DFT results

Compound, Symmetry, Functional, Mean plasma frequency [eV], expt.
Y3AlO, Pm-3m, "r2SCAN, from the Fermi surface", 3.97, -
Nb3Si2, P4/mbm, "r2SCAN+rVV10, from the Fermi surface", 4.04, -
MgHf3N4, P63/mmc, "r2SCAN, from the Fermi surface", 1.81, -
Zr2CN, R-3m, "r2SCAN, from the Fermi surface", 6.46, -
D022-TiGa3, -, "r2SCAN, from the Fermi surface", 4.83, -
Lu3Se2S2, C2/m, "r2SCAN+rVV10, from the Fermi surface", 3.53, -
triclinic IrTe2, P-1, "r2SCAN+rVV10, from the Fermi surface", 3.30, "IrTe2 (P-3m1): plasma energy = 4.84 eV (roughly, in the basal plane, at 300 K, by optical reflectance, on a single crystal)"
Hf2Te3, P63/mmc, "r2SCAN+rVV10, from the Fermi surface", 1.57, -
MoAl6, Cmcm, "r2SCAN, from the Fermi surface", 3.31, -